First-principles data

Formula  Symmetry  System  Method  Remark  Result  measured
Bi2Te2S  P21/m  -  r²SCAN shifted to the HSE06 gap+SOC  -  n(589 nm) at 3° from the a axis 3.00; refractive index along the b axis at 589 nm 4.20; refractive index n for 589 nm light polarised almost normal to the a–b plane 4.77  -
K2Mg(H2P2O7)2·2H2O  P-1  holes  HSE06+SOC  The holes are so heavy that they may hop rather than move in bands, which the calculation assumes  Seebeck coefficient S at T = 600 K and doping concentration 1e+18 cm⁻³ 803 μV K⁻¹; Seebeck coefficient S at T = 600 K and doping concentration 1e+19 cm⁻³ 604 μV K⁻¹; Seebeck coefficient S at T = 600 K and doping concentration 1e+20 cm⁻³ 406 μV K⁻¹; Seebeck coefficient S at T = 600 K and doping concentration 1e+21 cm⁻³ 203 μV K⁻¹  -
NbAgSi2  P4/nmm  -  GGA-PBEsol  -  E_f -0.32 eV per atom  -
Cu2MnGaSe4  I-4  -  r2SCAN meta-GGA  -  mean Cu on-site force constant 75 N/m; mean Mn on-site force constant 114 N/m; mean Ga on-site force constant 139 N/m; mean Se on-site force constant 132 N/m  -
Ca16Zr6TiSn9N32  C2/m  -  r2SCAN meta-GGA  -  ρ_calc 5.46 g/cm³; signed distance to the hull of all other phases (positive above) 41 meV/atom; energy of cohesion 5.04 eV per atom  -
cerous oxide (Ce2O3)  P-3m1  at 300 K  r²SCAN+U  -  frequency below which phonons contribute 50% of κ_L 69 cm⁻¹; frequency below which phonons contribute 90% of κ_L 281 cm⁻¹  -
C22H26CdN4O6  C2  -  r²SCAN+SOC  -  spin-orbit-induced spin splitting in the valence band 0.00 meV; magnitude of the conduction-band spin splitting 0.00 meV  -
LiSiBO4  I-4  -  r2SCAN meta-GGA  signs depend on the cell's orientation  d14 (SHG) -0.44 pm/V; d31 (SHG) 0.07 pm/V  -
tetragonal platinum monosulfide  -  +1.5% shear strain between [110] and [001]  r2SCAN meta-GGA  -  min. optical phonon freq. at Γ (imag. as negative) 108.0 cm⁻¹  -
Zn2SSe  I41/amd  at 2 GPa  HSE06 hybrid DFT  without LO-TO splitting  top zone-centre optical mode 267 cm⁻¹  -
Ca3Rh3Si2  Pnma  -  r2SCAN meta-GGA  -  average volume per atom 19.8 Å^3/atom  -
BaEr2Si3O10  P21/m  -  r2SCAN meta-GGA  -  m*_DOS (electrons) 0.46 m₀; N_C (300 K) 7.9e+18 per cm³; energy separation to the next conduction band 0.52 eV; effective mass of a hole (m*_h) 7.4 m₀; m_dh* 8.1 m₀; effective DOS N_v (T = 300 K) 5.7e+20 per cm³  -
NaSc(BH4)4  Cmcm  -  r2SCAN meta-GGA  has imaginary modes  frequency of the most unstable phonon mode -154 cm⁻¹; ω_max 2597 cm⁻¹; zone-center wavenumber ν_LO of the highest longitudinal mode 2597 cm⁻¹  -
MgCdSnS3  P3m1  +1% biaxial strain in the (11-20) plane  r2SCAN meta-GGA  -  strain energy 1.627 meV/atom; mean in-plane stress (negative in compression) 1.228 GPa  -
NaZn2AlSe4  I-42m  -  r²SCAN+rVV10  -  avg. Bader charge (Na) 0.83 e; avg. Bader charge (Zn) 0.85 e; avg. Bader charge (Al) 2.24 e; avg. Bader charge (Se) -1.19 e  -
hexagonal dilithium peroxide  P63/mmc  started as P63/mmc  GGA-PBEsol  -  average volume per atom 8.0 Å^3/atom  volume 8.37 Å³/atom (diffraction)
tetragonal CdGeAs2 (110) grown on tetragonal CdSnP2 (110)  -  -  r²SCAN+rVV10  -  ideal work of adhesion 1.53 J/m²; closest approach of atoms across the junction 2.34 angstrom; interfacial dipole -0.08 eV  -
La2CoGaSn  P4/mmm  -  r2SCAN meta-GGA  -  density of states at the Fermi level with spin-orbit coupling 0.48 per eV per atom  -
copper(I) dicyanamide (CuC2N3)  Cmcm  electrons  HSE06+SOC  -  (PF/τ)_max (300 K) 7.2 ×10¹⁰ W/(m K² s); (PF/τ)_max (600 K) 22 ×10¹⁰ W/(m K² s); (PF/τ)_max (900 K) 43 ×10¹⁰ W/(m K² s)  -
orthorhombic Ni2Ge (101) grown on cubic PbSe (111)  -  -  r²SCAN+rVV10  -  d_min (film–substrate) 2.29 angstrom; interfacial dipole 1.00 eV  -
cadmium silicon diphosphide chalcopyrite  -  As replacing Si (As_Si)  r²SCAN with HSE06 band edges  -  (0/+) donor level above the valence band 1.46 eV; (0/+) donor level below the conduction band 0.56 eV; (-/0) acceptor level above the valence band 1.86 eV; (-/0) acceptor level below the conduction band 0.16 eV  -
C32H30CoN2O10  P-1  -  r²SCAN+rVV10 shifted to the HSE06 gap  -  real part of the refractive index at 589 nm with the electric field 34° off the b axis 1.60; n(589 nm) at 24° from the a axis 1.67; refractive index at 589 nm at 20° to the c axis 1.76  -
MnSnF4  P-1  -  r²SCAN+U  -  E_f -2.67 eV per atom  -
Y3Au4Ga7  Immm  (011) surface  r2SCAN meta-GGA  -  surface energy γ 1.05 J/m²  -
Hf2ZrB6  P6/mmm  -  r2SCAN meta-GGA  -  average volume per atom 10.0 Å^3/atom  -
magnesium aluminum oxide (MgAl2O4)  Cmcm  holes  HSE06+SOC  -  (PF/τ)_max (300 K) 22 ×10¹⁰ W/(m K² s); (PF/τ)_max (600 K) 45 ×10¹⁰ W/(m K² s); (PF/τ)_max (900 K) 58 ×10¹⁰ W/(m K² s)  -
RbK2AcCl6  P21/c  -  r²SCAN+rVV10  -  average volume per atom 34.0 Å^3/atom  -
Mo3Co  Pm-3n  -  DFT-LDA  doubtful: it includes the strain energy of another functional's geometry  E_f 0.06 eV per atom  -
Y2Mn2Cu15  R-3m  -  r2SCAN meta-GGA  -  NN Mn–Mn separation 2.43 angstrom; NN Cu–Cu separation 2.45 angstrom; shortest Y–Cu bond length 3.00 angstrom  -
Y2RhPt3Ge4  P-4m2  -  r2SCAN meta-GGA  -  E_f -0.95 eV per atom  -
C7H5KOS  C2/c  electrons  r²SCAN+SOC  -  (PF/τ)_max (300 K) 3.6 ×10¹⁰ W/(m K² s); (PF/τ)_max (600 K) 6.4 ×10¹⁰ W/(m K² s); (PF/τ)_max (900 K) 7.4 ×10¹⁰ W/(m K² s)  -
W6Ag(10-10) surface  R-3  10.3 Å film  HISS  doubtful: it includes the strain energy of another functional's geometry  surface energy γ 3.19 J/m²  -